HgSnS<sub>3</sub> (P2<sub>1</sub>/m) by HSE06+D3 -> theoretical least direct gap 1.34 eV, density 6.07 g/cm³, energy above competing phases 37 meV/atom
RbSb (P2<sub>1</sub>2<sub>1</sub>2<sub>1</sub>) by HSE06 hybrid DFT -> theoretical least direct gap 1.13 eV, theoretical band gap with spin-orbit coupling 1.09 eV, theoretical least direct gap with spin-orbit coupling 1.09 eV [lab value: band gap = 0.88 eV]
Ca<sub>2</sub>Y<sub>3</sub>NpN<sub>6</sub> (C2/m) by HSE06 hybrid DFT -> theoretical least direct gap 2.06 eV
HgIn2Te3Se (P1) by HSE06 hybrid DFT -> theoretical least direct gap 1.27 eV
ordered K<sub>1.5</sub>Na<sub>0.5</sub>Sn<sub>2</sub>O<sub>3</sub> (R3) by HSE06 hybrid DFT -> theoretical least direct gap 1.79 eV, theoretical band gap with spin-orbit coupling 1.70 eV, density 4.14 g/cm³, energy above competing phases 43 meV/atom
TlCaMoCl<sub>6</sub> (P-31c) by r2SCAN+U+rVV10 -> theoretical least direct gap 3.66 eV, theoretical band gap with spin-orbit coupling 3.54 eV
Bi<sub>5</sub>FeTi<sub>3</sub>O<sub>15</sub> (P2<sub>1</sub>) by HSE06 hybrid DFT -> theoretical least direct gap 3.45 eV, theoretical band gap with spin-orbit coupling 3.28 eV [lab value: Bi5FeTi3O15 (Aurivillius, Cmc21): band gap = 2.1 eV (nanostructured, hydrothermal); Bi5FeTi3O15 (Aurivillius, Cmc21): optical gap = 3.3 eV (298 K, direct allowed transition, approximate, polycrystalline film, optical)]
Li<sub>2</sub>ZnCoF<sub>6</sub> (R3) by HSE06 hybrid DFT -> theoretical least direct gap 5.24 eV
KAuPuSe<sub>3</sub> (Cmcm) by r2SCAN+rVV10 -> theoretical least direct gap 0.42 eV
KTl2PaF8 (I-4m2) by HSE06 hybrid DFT -> theoretical least direct gap 4.60 eV, theoretical band gap with spin-orbit coupling 4.34 eV, theoretical least direct gap with spin-orbit coupling 4.39 eV
C10H18CaO5 (P-1) by HSE06 hybrid DFT -> theoretical least direct gap 7.03 eV, theoretical band gap with spin-orbit coupling 6.99 eV
Rb<sub>2</sub>LaUSe<sub>4</sub> (P2/m) by r2SCAN+rVV10 -> theoretical least direct gap 0.42 eV, theoretical band gap with spin-orbit coupling 0.24 eV
Rb<sub>2</sub>TlAcF<sub>8</sub> (P2/m) by HSE06 hybrid DFT -> theoretical least direct gap 5.19 eV, theoretical band gap with spin-orbit coupling 5.08 eV, theoretical least direct gap with spin-orbit coupling 5.18 eV
CsMn<sub>2</sub>V<sub>2</sub>O<sub>7</sub>Cl (Pma2) by r2SCAN+U -> theoretical least direct gap 2.21 eV
Ba<sub>5</sub>Si<sub>2</sub>N<sub>6</sub> (C2/c) by HSE06 hybrid DFT -> theoretical least direct gap 1.99 eV, theoretical band gap with spin-orbit coupling 1.99 eV
Ba3NbAs3O (Pnma) by HSE06 hybrid DFT -> theoretical least direct gap 1.65 eV, theoretical band gap with spin-orbit coupling 1.57 eV
Pb7Bi4Te11Se2 (C2/m) by HSE06 hybrid DFT -> theoretical least direct gap 1.05 eV
Mg<sub>3</sub>W<sub>2</sub>Mo<sub>3</sub>N<sub>10</sub> (P6<sub>3</sub>/mmc) by HSE06 hybrid DFT -> theoretical least direct gap 1.25 eV
SnP2Se6 (R3) by HSE06 hybrid DFT -> theoretical least direct gap 1.77 eV, density 4.08 g/cm³, energy above competing phases -37 meV/atom
TlHgCl<sub>3</sub> (Pnma), based on the r²SCAN-rVV10 crystal structure by PBE0 -> theoretical least direct gap 4.16 eV [lab value: band gap = 2.74 eV (single crystal, 292 K, optical absorption edge)]
GeVTe<sub>6</sub> (C2/m) by r2SCAN+rVV10 -> theoretical least direct gap 0.45 eV, theoretical band gap with spin-orbit coupling 0.16 eV
SrZrO3 (Pnma) by HSE06 hybrid DFT -> theoretical least direct gap 5.37 eV, theoretical band gap with spin-orbit coupling 5.34 eV
KTmCl4 (C2/c) by r2SCAN+rVV10 (remark: 4f levels left out) -> theoretical least direct gap 5.65 eV
K<sub>2</sub>Ga<sub>2</sub>O(BO<sub>3</sub>)<sub>2</sub> (P321) by HSE06 hybrid DFT -> theoretical least direct gap 5.71 eV, theoretical band gap with spin-orbit coupling 5.70 eV